Q: What does HSE06 give for ordered Ga0.75Al0.25As0.5Sb0.5 (R3m, rhombohedral) (+1% uniaxial strain along [1-100])?
A: The computed direct band gap is 0.185 eV.

Q: What does r²SCAN give for Li5PSe (P4/mmm, tetragonal)?
A: The computed direct band gap is 2.534 eV.

Task: estimate the LDA result for ordered NaHgTe0.5Se0.5 (C2/m, monoclinic).
Answer: computed direct band gap 1.070 eV

Task: estimate the N12-SX result for ordered Si0.5Ge0.5 (Pmma, orthorhombic).
Answer: computed direct band gap 1.298 eV

Task: estimate the HSE06 result for KBa2BiO5 (Immm) (-0.5% biaxial strain in the (010) plane).
Answer: computed direct band gap 3.158 eV, strain energy Es 0.519 meV atom⁻¹ and average in-plane stress (tensile positive) -0.890 GPa

Task: estimate the LMBJ result for Mg2ZnO3 (Immm, orthorhombic) (+1.6% uniaxial strain along [001]).
Answer: computed direct band gap 5.578 eV

Q: What does HSE12s give for RbK2NaBr4 (P2/m) (on the lattice of RbK2NaI4)?
A: The computed direct band gap is 4.900 eV.

When CdSe0.6Te0.4 (hexagonal, P63mc) is measured, the band gap is 1.55 eV (film, optical absorption).
Q: What does HISS give for the (100) surface of Cd5Se3Te2 (I-4m2) (4.4 Å film)?
A: The computed direct band gap is 2.830 eV.

Task: estimate the SCAN+rVV10 result for a 2D sheet of GeBiSbSe4.
Answer: computed direct band gap 0.546 eV

Q: What does r²SCAN give for LiYLuF7 (Amm2, orthorhombic)?
A: The computed direct band gap is 6.271 eV.

Q: What does HISS give for Ag6Ge2O7 (P2_1, monoclinic) (-2% uniaxial strain along [001])?
A: The computed direct band gap is 2.120 eV.

Q: What does DD-RSH-CAM give for C6Al2Cl10N2S4 (P-1) (at 1 GPa)?
A: The computed direct band gap is 2.319 eV.